DFT results

With DFT-r2SCAN, we obtain for RhPtRuAl3 [P4mm, no. 99] an intrinsic resistivity at 300 K of 8.2 uOhm cm.

Calculations on Ti2Ag [I4/mmm] (+1.5% biaxial strain in the (001) plane) with DFT-PBEsol yield an intrinsic resistivity at 300 K of 20.9 uOhm cm.

Calculations on kotulskite (PdTe) with DFT-r2SCAN yield an intrinsic resistivity at 300 K of 27.5 uOhm cm. As measured, it has a resistivity of 61.7 μΩ cm (NiAs-type hexagonal, single crystal, 300 K, four-probe resistivity).

Calculations on NaNb3Au2 [P4/mmm, no. 123] with DFT-PBEsol yield an intrinsic resistivity at 300 K of 32.8 uOhm cm.